Simulation summary

Calculations on orthorhombic HgO with r²SCAN+rVV10 yield a DOS effective mass md* of the conduction band of 2.6 m₀, an effective density of states in the conduction band at room temperature of 1.1e+20 per cm³, an energy difference between the first and second conduction bands of 1.38 eV, an effective hole mass of 1.3 m₀, an effective hole mass for density of states calculations of 5.0 m₀ and an effective valence band density of states (300 K) of 2.8e+20 per cm³.
With DFT-r2SCAN, we obtain for Sc8Hf3TaN12 [C2/m] a shear modulus of 184 GPa and a modulus of elasticity of 439 GPa.
Calculations on electrons in Sr2SiSe2S2 [P21/m] with HSE06+SOC yield a Seebeck coefficient at 900 K and a carrier concentration of 1e+18 cm⁻³ of -634 μV K⁻¹, a Seebeck coefficient at 900 K and a carrier concentration of 1e+19 cm⁻³ of -436 μV K⁻¹, a Seebeck coefficient at 900 K and a carrier concentration of 1e+20 cm⁻³ of -246 μV K⁻¹ and a Seebeck coefficient at 900 K and a carrier concentration of 1e+21 cm⁻³ of -101 μV K⁻¹.
With DFT-HSE06, we obtain for a pair made of a sulfur substitutional on phosphorus and a tin substitutional on indium in zincblende InP [F-43m] a metastable (+1/+2) CTL above the VBM of 1.12 eV, a metastable (+1/+2) CTL below the CBM of 0.23 eV, a metastable (0/+1) CTL above the VBM of 1.09 eV and a metastable (0/+1) CTL below the CBM of 0.26 eV.
Calculations on BiF6HgNa [P3] with DD-RSH-CAM yield a calculated Eg of 6.98 eV.
With r²SCAN+rVV10, we obtain for Pd2Te3 [Pmmn] an in-plane electron effective mass of 0.53 m₀, a DOS effective mass md* of the conduction band of 0.75 m₀, an effective density of states in the conduction band at room temperature of 1.6e+19 per cm³, an energy difference between the first and second conduction bands of 0.00 eV, an effective hole mass of 0.50 m₀ and an in-plane effective mass of holes of 0.42 m₀.
Calculations on Br6CaGa2 [R3] with r²SCAN+rVV10 yield a DOS effective mass md* of the conduction band of 1.3 m₀, an effective density of states in the conduction band at room temperature of 3.8e+19 per cm³, an energy difference between the first and second conduction bands of 0.95 eV, an effective hole mass of 4.0 m₀, an effective hole mass for density of states calculations of 8.6 m₀ and an effective valence band density of states (300 K) of 6.3e+20 per cm³.
Calculations on GaLaOSe2 [Pca21] with DFT-r2SCAN yield a square root of the a-axis mean-square displacement of O at 298 K of 0.084 Å, a root mean square displacement (RMSD) of O along the crystallographic b axis at 298 K of 0.095 Å, an rms thermal displacement of O atoms parallel to c at 298 K of 0.084 Å, a square root of the a-axis mean-square displacement of Se at 298 K of 0.102 Å, a root mean square displacement (RMSD) of Se along the crystallographic b axis at 298 K of 0.092 Å and an rms thermal displacement of Se atoms parallel to c at 298 K of 0.099 Å.
With DFT-r2SCAN, we obtain for Bi2Ca3O14V3 [P-1] a formation energy of -2.52 eV per atom.
Calculations on the AlAs/GaAs0.625Sb0.375 interface (substrate: GaAs(001)) with HSE06+SOC yield a barrier height for electrons going from AlAs to GaAs0.625Sb0.375 of 0.0407 eV, a barrier height for holes going from AlAs to GaAs0.625Sb0.375 of -1.15 eV, a calculated band gap of AlAs of 1.97 eV and a calculated band gap of GaAs0.625Sb0.375 of 0.859 eV.
Calculations on C11H15ClN4O [P-1] with r²SCAN+rVV10 yield a calculated Eg of 3.21 eV.
With DFT-r2SCAN, we obtain for BHf3In [Pm-3m] a stiffness matrix element C11 of 297 GPa, a stiffness matrix element C12 of 49.0 GPa and a stiffness matrix element C44 of 79.7 GPa.
Calculations on B20 NiSi [P213] (at 300 K) with DFT-r2SCAN yield a percentage ratio of third-order to harmonic forces under classical thermal sampling of 20, a four-phonon scattering as a percentage of all scattering of heat-carrying phonons of 6 and a percent of lattice heat conduction due to interband phonon tunneling of 7.
Calculations on Al on Ge's site in Ge7Si25 [P1] (site 1a at 1.0 0.99 0.25) with r²SCAN with HSE06 band edges yield a (−1/0) CTL above the VBM of 0.03 eV and a (−1/0) CTL below the CBM of 1.03 eV.
With r²SCAN+rVV10, we obtain for CaCl6NaRu [P-31c] a 4d orbital population per Ru atom (occupied states) of 6.5, an occupied Ru 4d band centre relative to the VBM of -2.29 eV, a 3p orbital population per Cl atom (occupied states) of 5.5 and an occupied Cl 3p band centre relative to the VBM of -3.21 eV.
Experimentally, Bi2ErIO4 (P4/mmm) has a volume of 18.07 Å³/atom (diffraction). Calculations on Bi2ErIO4 [P4/mmm] with r²SCAN+rVV10 yield an atomic volume of 17.9 Å³/atom.